First-principles data

compound	symmetry	theory	coefficient of linear thermal expansion α_L at room temperature, averaged over directions (HSE06 hybrid functional) [ppm/K]	mean linear thermal expansion coefficient from 300 to 1000 K calculated with HSE06 [ppm/K]	Grüneisen γ (300 K, HSE06)	rate of pressure rise with temperature at constant volume (HSE06, 300 K) [MPa/K]	Reuss bound on the bulk modulus at room temperature calculated with the HSE06 hybrid functional [GPa]	C_p(300 K) from HSE06 [J/(mol K)]	measured
In2AgPSe2	I-4m2, No. 119	first-order quasi-harmonic phonons in HSE06 (with r2SCAN's k-mesh correction)	5.8	6.3	0.66	0.94	52.8	141.6	-
ZnPdSc	Cmcm, No. 63	first-order quasi-harmonic phonons in HSE06 (with r2SCAN's k-mesh correction)	12.1	12.7	1.67	3.85	102.5	73.8	-
Zn6BiIO12	R-3, No. 148	first-order quasi-harmonic phonons in HSE06 (with r2SCAN's k-mesh correction)	7.7	9.0	1.07	2.93	125.8	394	-
cubic AlAs	-	first-order quasi-harmonic phonons in HSE06 (with r2SCAN's k-mesh correction)	4.0	4.8	0.57	0.91	74.2	44.0	linear thermal expansion coefficient 5.2 10⁻⁶/K (300 K), Grüneisen parameter 0.66 (high-temperature value, thermal expansion), bulk modulus 77 GPa (zincblende), heat capacity 43.2 J/(mol K) (300 K, handbook value)
BeZnSiO4	R3, No. 146	first-order quasi-harmonic phonons in HSE06 (with r2SCAN's k-mesh correction)	2.6	4.6	0.51	1.25	157.2	109.9	-